According to HSEsol, ScRhNiLi [F$\bar{4}$3m, cubic] has a volume of 13.6 Å³/atom. At the HSE06 level, Zr$_6$NiGa$_2$ [P$\bar{6}$2m, hexagonal] shows a volume of 19.9 Å³/atom. At the AM05 level, caesium tetrachlorocuprate [Pnma, orthorhombic] shows a volume of 34.3 Å³/atom. In experiments on it, the volume is 32.86 Å³/atom (diffraction). According to HSE12s, NiCo3Ge3Si [R3] (-1.6% biaxial strain in the (10-10) plane) has a volume of 11.3 Å³/atom. At the r2SCAN level, CaYNiS$_3$ [Cmcm, orthorhombic] shows a volume of 20.4 Å³/atom. According to PBEsol, AuPt [P$\bar{6}$m2, hexagonal] has a volume of 19.7 Å³/atom. According to r2SCAN, BaPdSn$_2$ [R$\bar{3}$m, rhombohedral] has a volume of 28.8 Å³/atom. According to r2SCAN+U, Eu$_2$VMoO$_6$ [P$\bar{1}$, triclinic] has a volume of 12.2 Å³/atom. According to r2SCAN, NiPt7Si4 [P-42m] has a volume of 15.1 Å³/atom. According to rev-vdW-DF2, Ca$_2$CoO$_2$Cl$_2$ [I4/mmm, tetragonal] has a volume of 15.7 Å³/atom. According to SevenNet-l3i5 (machine-learned potential), LaHg3Al [I4mm] has a volume of 25.1 Å³/atom. At the HSE06 level, Y2Ir2Ag [Immm] shows a volume of 20.7 Å³/atom.